Simulation summary

| crystal | symmetry | case | theory | remark | ω$_{max}$(Γ) [1/cm] | expt. |
|---|---|---|---|---|---|---|
| tetragonal Ba$_{2}$SeH$_{2}$ | I4/mmm, #139 | (100) plane strained biaxially by +1%, remaining dimensions unchanged | DFT-r2SCAN | without LO-TO splitting | 840 | - |
| cubic Cu$_{3}$AsS$_{4}$ | P-43m, #215 | - | PET-OMat-S (machine-learned potential) | without LO-TO splitting | 310 | - |
| rhombohedral TlPF$_{6}$ (thallium hexafluorophosphate) | R-3, #148 | - | DFT-r2SCAN | without LO-TO splitting | 793 | - |
| KIBr2 | P63/mmc | - | WC | without LO-TO splitting | 209 | - |
| trigonal BaMgAg$_{2}$V$_{2}$O$_{8}$ | P-3, #147 | +2.25% [1-100] uniaxial strain, lateral dimensions fixed | DFT-r2SCAN | without LO-TO splitting | 873 | - |
| Rb3Cl2Br | P-3m1 | - | PET-OMAD-S+D3(BJ) (machine-learned potential) | without LO-TO splitting | 158 | - |
| wurtzite zinc sulfide | - | - | DFT (LDA) | without LO-TO splitting | 349 | ZnS (F-43m): highest zone-centre phonon = 277 cm⁻¹ (Raman scattering at room temperature) |
| tetragonal CaNbNO$_{2}$ | P4mm, #99 | - | MACE-MPA-0 (machine-learned potential) | without LO-TO splitting | 788 | - |
| monoclinic ordered CdGeAs$_{0.5}$P$_{1.5}$ | C2, #5 | - | DFT-r2SCAN | without LO-TO splitting | 375 | - |
| tetragonal LaRuGe | P4/nmm, #129 | - | DFT-r2SCAN | without LO-TO splitting | 244 | - |
| rhombohedral ordered Mg$_{0.2}$Zn$_{0.8}$Se$_{0.6}$Te$_{0.4}$ | R3m, #160 | (0001) in-plane biaxial strain of -2% | DFT-PBEsol | without LO-TO splitting | 320 | - |
| rhombohedral ordered In$_{0.375}$Al$_{0.625}$P$_{0.75}$As$_{0.25}$ | R3m, #160 | - | DFT-PBEsol | without LO-TO splitting | 456 | - |
| monoclinic AlAg$_{2}$Cu$_{5}$ | C2/m, #12 | - | EAM (force field) | without LO-TO splitting | 260 | - |
| orthorhombic FeNi$_{5}$ | Cmmm, #65 | - | DFT-r2SCAN | without LO-TO splitting | 288 | - |
| trigonal Sr$_{2}$CuH$_{6}$ | P-3m1, #164 | - | DFT-r2SCAN | without LO-TO splitting | 1260 | - |
| hexagonal VCoGe | P6$_{3}$/mmc, #194 | - | DFT-PBEsol | without LO-TO splitting | 302 | - |
| rhombohedral Cs$_{2}$Cu$_{3}$HfF$_{12}$ | R-3m, #166 | - | DFT-r2SCAN | without LO-TO splitting | 590 | - |
| orthorhombic MnNi$_{5}$ | Cmmm, #65 | +2.25% shear deformation between [100] and [010] | MEAM (force field) | without LO-TO splitting | 317 | - |
| orthorhombic BaGa$_{2}$Se$_{2}$Te$_{2}$ | Cccm, #66 | - | DFT-r2SCAN | without LO-TO splitting | 263 | - |
| 3R-molybdenum disulfide | - | uniaxial [0001] strain of +1% | rev-vdW-DF2 | without LO-TO splitting | 457 | unstrained MoS2 (P63/mmc): highest zone-centre phonon = 470 cm⁻¹ (300 K, infrared reflectivity) |
| Ru4PtCu3Al8 | Amm2 | - | PET-OMat-S (machine-learned potential) | without LO-TO splitting | 387 | - |
| trigonal CsInRuH$_{6}$ | P312, #149 | - | DFT-PBEsol | without LO-TO splitting | 1960 | - |
| orthorhombic Ag$_{2}$O$_{3}$ (silver(III) oxide) | Fdd2, #43 | uniaxial [001] strain of -1.5% | SevenNet-l3i5+D3(BJ) (machine-learned potential) | without LO-TO splitting | 524 | - |
| monoclinic SrCr$_{2}$F$_{6}$ | C2/m, #12 | - | r2SCAN+U | without LO-TO splitting | 487 | - |